First-principles data

Compound & Symmetry & Functional & Result & experiment \\
\hline
Ni$_{8}$ScSn$_{4}$Tm$_{3}$ & Pm$\bar{3}$m & DFT-r2SCAN & mean linear thermal expansion at 300 K in the full quasi-harmonic approximation by r2SCAN 19.7 10⁻⁶/K; share of the positive part of the expansion at 300 K that modes with a negative Grüneisen parameter cancel, by r2SCAN 0.0 % & - \\
ε-TiH2 & I4/mmm & r²SCAN, fully quasi-harmonic & mean linear thermal expansion at 300 K in the full quasi-harmonic approximation by r2SCAN 7.4 10⁻⁶/K & TiH2 (Fm-3m): linear thermal expansion coefficient = 12.53 10⁻⁶/K (powder, 303 to 673 K, in-situ EXAFS) \\
LaP$_{2}$Th & R$\bar{3}$m & DFT-r2SCAN & mean linear thermal expansion at 300 K in the full quasi-harmonic approximation by r2SCAN 7.6 10⁻⁶/K; share of the other modes' expansion at 300 K that stiffening modes cancel, by r2SCAN 0.0 % & - \\
Au$_{4}$BaCd$_{2}$ & I4/mmm & DFT-r2SCAN & mean linear thermal expansion at 300 K in the full quasi-harmonic approximation by r2SCAN 34.2 10⁻⁶/K; share of the other modes' expansion at 300 K that stiffening modes cancel, by r2SCAN 0.0 % & - \\